Calculated properties

C20H14Br2 (P21/c) by r2SCAN+rVV10 -> energy above hull 124 meV/atom, cohesive energy 5.29 eV/atom, density 1.89 g/cm³
Ce3Th2O9 (No. 8) by r2SCAN+U (remark: One compound that might be among its lowest competing phases, Ce16O27 (from the Materials Project, space group P1, with 86 atoms in its primitive cell), went uncalculated, so the energy above the hull may be too low) -> energy above hull 19 meV/atom